Simulation summary

According to r²SCAN, a randomly substituted solid solution of SiGeON2 (Cmc21, no. 36) has a volume of 12.8 Å³/atom.
According to LDA, CuMgPtSb (F-43m) has a volume of 16.3 Å³/atom.
According to r²SCAN, CaPrO(BO3) (Pnma, no. 62) has a volume of 14.2 Å³/atom.
At the r²SCAN level, LuHgSn2 (P4/nmm, no. 129) shows a volume of 24.0 Å³/atom.
At the GGA-PBEsol level, SnSi2O6 (C222) (-2.4% biaxial strain in the (001) plane) shows a volume of 16.0 Å³/atom.
At the rigid-ion Morse (force field) level, brookite TiO2 (Pbca, no. 61) (uniaxially strained by -0.75% along [100]) shows a volume of 10.8 Å³/atom. Experimentally, unstrained TiO2 (Pbca) has a volume of 10.72 Å³/atom (diffraction).
According to r²SCAN, ordered Mg0.25Cd0.75O (R-3m, no. 166) has a volume of 12.1 Å³/atom.
According to r²SCAN+rVV10, C24H30Fe4O14 (P-1, no. 2) has a volume of 8.9 Å³/atom.
According to r²SCAN, Ga2Al3SeI9 (P1, no. 1) has a volume of 43.7 Å³/atom.
At the r²SCAN level, Cu2InSn (Pmm2) shows a volume of 18.6 Å³/atom.
At the SevenNet-0+D3(BJ) (machine-learned potential) level, Cs2CdTe2 (Ibam, no. 72) shows a volume of 44.7 Å³/atom.
At the r²SCAN+U+rVV10 level, Cs2RbMn2Br7 (I4/mmm) shows a volume of 33.6 Å³/atom.
According to r²SCAN, CuCo3O6 (C2/m, no. 12) has a volume of 10.0 Å³/atom.
According to r²SCAN, CaLa6Mg (C2/m, no. 12) has a volume of 36.4 Å³/atom.
At the r²SCAN level, Pt4Ag5 (Cm, no. 8) shows a volume of 16.2 Å³/atom.
According to MACE-MPA-0 (a learned potential that was trained on PBE), at its own relaxed structure and not DFT's, half-Heusler TiNiSn has a volume of 17.5 Å³/atom. In the lab, it shows a volume of 17.47 Å³/atom (diffraction).
At the GGA-PBEsol level, Zr2TaC2N (I4/mmm, no. 139) shows a volume of 11.9 Å³/atom.
At the r²SCAN+rVV10 level, NdSe2 (P21/c) shows a volume of 24.8 Å³/atom.
At the WC level, NiAs-type BaO (P63/mmc) shows a volume of 20.0 Å³/atom.
According to GGA-PBEsol, NbRh8 (I4/mmm, no. 139) has a volume of 13.9 Å³/atom.
According to r²SCAN, delta-Ni2Al3 (P-3m1, no. 164) has a volume of 13.5 Å³/atom.
According to r²SCAN+SOC, MoSn2 (I4/mcm, no. 140) has a volume of 20.8 Å³/atom.
According to r²SCAN+rVV10, PuSe2I2 (P-1) has a volume of 35.0 Å³/atom.
According to r²SCAN+U, Ba2NdMoO6 (C2/m, no. 12) has a volume of 15.7 Å³/atom. Experiment gives Ba2NdMoO6 (P-1) a volume of 15.36 Å³/atom (diffraction).
According to r²SCAN+rVV10, ZnSbO3F (Immm, no. 71) has a volume of 11.2 Å³/atom.
At the r²SCAN level, ThPtP (P-6m2, no. 187) shows a volume of 20.4 Å³/atom.
At the r²SCAN level, tetragonal SrZrO3 (I4/mcm, no. 140) shows a volume of 13.9 Å³/atom. As measured, SrZrO3 (Pnma) has a volume of 13.79 Å³/atom (diffraction).
According to r²SCAN+U, Ba2BiMnO6 (Fm-3m, no. 225) has a volume of 14.0 Å³/atom.
According to r²SCAN, MgRuGa (Cmcm, no. 63) has a volume of 15.7 Å³/atom.
According to r²SCAN, Ba4SrNb3O12 (Im-3m, no. 229) has a volume of 15.0 Å³/atom.
According to r²SCAN+rVV10, BaCeAuSe2S (Cmcm, no. 63) has a volume of 26.6 Å³/atom.
According to r²SCAN+D3(BJ), C7H4NiO2S7 (C2/c, no. 15) has a volume of 14.9 Å³/atom. As measured, it has a volume of 15.38 Å³/atom (diffraction).